Simulation summary

Q: What does r²SCAN give for Ni3Co2Te8 [C2/m]?
A: The E_f is -0.11 eV per atom.

Task: estimate the HSE06 + SOC result for hafnium diselenide [R-3m].
Answer: Seebeck coefficient α at 600 K without doping 2 uV/K and Seebeck coefficient α at 900 K without doping -46 uV/K

Task: estimate the GGA-PBEsol result for CdPbSTe [Pmm2] (remark: without LO-TO splitting).
Answer: highest-frequency Γ mode without LO–TO splitting 242 cm⁻¹

Q: What does r2SCAN+rVV10 give for BaSr3As3 [P213]?
A: The abs(CQ) for As is 25.8 MHz and the position of the highest-frequency peak in the arsenic NQR spectrum is 13.4 MHz.

Task: estimate the r2SCAN+rVV10 result for SrPbSn2Br8 [P2/m].
Answer: hull distance 57 meV atom⁻¹, cohesive energy (E_coh) 3.22 eV per atom, density 4.56 g cm⁻³ and ΔHf (incl. SOC) -1.199 eV per atom

Task: estimate the GGA-PBEsol result for α-PbO2-type germanium dioxide.
Answer: lowest Γ-point phonon frequency excluding acoustic modes (imaginary reported as negative) 189.1 cm⁻¹, mean κ_lat (T = 300 K) 25.96 W/m·K and isotopically pure lattice thermal conductivity κ_pure at 300 K, averaged over x, y and z 26.85 W/m·K
In the lab, GeO2 (P42/mnm) shows a thermal conductivity of 52.9 W/(m K) (film, 1100 nm, along c, 300 K, time-domain thermoreflectance).

Task: estimate the AM05 result for WNi3Zn2 [P4/mmm].
Answer: E_f -0.18 eV per atom

Q: What does r²SCAN give for the (010) surface of Ga2SnO4 [Ama2] (ending in half a plane of O over Sn, from the bulk band edges)?
A: The surface EA is 3.63 eV.

Task: estimate the r²SCAN result for La10NiSi5 [Fmm2].
Answer: density of electronic states at εF 0.65 per eV per atom

Task: estimate the r²SCAN result for TlZnRhF6 [Imma].
Answer: Rh-site Vzz 4.36 ×10²¹ V/m² and ηQ(Rh) 0.21

Task: estimate the r²SCAN result for the (010) surface of BaAg5Zn2 [Immm] (3.8 Å film).
Answer: computed VBM–CBM gap 0.00 eV

Task: estimate the r2SCAN shifted to the HSE06 gap result for Eu3P6O6N8 [P-3].
Answer: refractive index perpendicular to the c axis at 589 nm 1.90 and refractive index along the c axis at 589 nm 1.92